DFT results

1. GeSc2 in P63/mmc: r²SCAN lowest zone-center optical phonon frequency (negative if imaginary) 121.0 1/cm
2. CaAl2Si2-type As2BaCd2 in P-3m1: r²SCAN+rVV10, from the elastic constants polycrystalline longitudinal sound velocity 3.87 km/s, S-wave velocity VS of the polycrystalline aggregate 2.21 km/s, Debye temperature (TD) derived from the elastic tensor 242 K
3. KBO2 in R-3m: HSE06, of the electrons alone, at long wavelengths Δn 0.120, RI 1.381; vs experimental value: KBO2 (R-3c): refractive index = 1.45 (at 589 nm, least principal value)
4. Cl2PSc2 in P-3m1: GGA-PBEsol resistivity of a square wire of width 8 nm at 300 K 29.2 μΩ-cm
5. Na2PtO2 in Immm: GGA-PBE average volume per atom 14.1 Å3/atom; vs experimental value: volume = 13.71 Å³/atom (diffraction)
6. 4H-CSi, initial symmetry P63mc, configuration 1: r²SCAN static k value 10.0; vs experimental value: static permittivity = 9.66 (4H, 300 K)
7. Cu3KMnS4 in P-43m: MACE-MPA-0 (machine-learned potential) average volume per atom 21.2 Å3/atom
8. CMgN2 in R-3m: GGA-PBEsol K0 102 GPa
9. O12Re2Tm5 in C2/m: GGA-PBE (remark: 4f moments left out) total magnetic moment per atom 0.00 μB/atom
10. CoLi2O4Si in Pmn21: r²SCAN largest site-resolved magnetic moment 2.45 Bohr magnetons, magnetisation μ0M 0.00 T, energy change from FM to the most stable non-FM ordering -9 meV per magnetic atom
11. CuNaS3Ti in Cmcm: r²SCAN+rVV10 formation energy -1.23 eV atom⁻¹
12. C15 Zn2Zr: GGA-PBE mean density of states in a window of roughly ±0.2 eV centred on EF 1.253 states/eV per atom